Li2B4O7 (I41cd): theory against experiment

Highest zone-center phonon (calculated without LO-TO splitting): calculated: r2SCAN meta-GGA 1506 cm⁻¹; r2SCAN+rVV10 1512 cm⁻¹; DFT (PBEsol) 1480 cm⁻¹ | lab: 1428 cm⁻¹ (Raman scattering)
Heat capacity at 300 K: calculated: r2SCAN, quasi-harmonic to first order, at constant pressure, with the electrons' part, if any 172.9 J/(K mol Li2B4O7); PBEsol, quasi-harmonic to first order, at constant pressure, with the electrons' part, if any 175.5 J/(K mol Li2B4O7) | lab: 182.29 J/(mol K) (heat capacity, 298.15 K); 183.05 J/(mol K) (heat capacity, single crystal, 298.15 K, drop calorimetry)
C11: calculated: r2SCAN meta-GGA 132 GPa; AM05 119 GPa; DFT-LDA 132 GPa; rVV10 129 GPa; DFT (PBEsol) 122 GPa; vdW-DF3-opt2 130 GPa; HSE06 hybrid DFT 130 GPa; PBE0 130 GPa; HSE06+D3 140 GPa; DFT (PBE) 120 GPa; r2SCAN+rVV10 140 GPa; optB86b-vdW 131 GPa; HSEsol 131 GPa; r2SCANh 134 GPa | lab: 135 GPa (tetragonal (4mm), single crystal); 130.9 GPa (tetragonal)
Volume: calculated: DFT (PBE) 9.58 Å³/atom; HSE06 hybrid DFT 9.26 Å³/atom; DFT-LDA 8.54 Å³/atom; revPBE 10.03 Å³/atom; PET-OMATPES (a learned potential that was trained on r2SCAN), at its own relaxed structure and not DFT's 8.87 Å³/atom; MACE-MPA-0 (a learned potential that was trained on PBE), at its own relaxed structure and not DFT's 9.73 Å³/atom; vdW-DF-cx 8.9 Å³/atom; PET-MAD (a learned potential that was trained on r2SCAN), at its own relaxed structure and not DFT's 8.98 Å³/atom; SCAN 8.88 Å³/atom; DFT (PBEsol) 9.1 Å³/atom; r2SCAN+D4 8.79 Å³/atom; r2SCAN meta-GGA 8.98 Å³/atom; PBE0 9.25 Å³/atom; PET-OMat (a learned potential that was trained on PBE), at its own relaxed structure and not DFT's 9.58 Å³/atom | lab: 8.89 Å³/atom (diffraction); 8.85 Å³/atom (diffraction)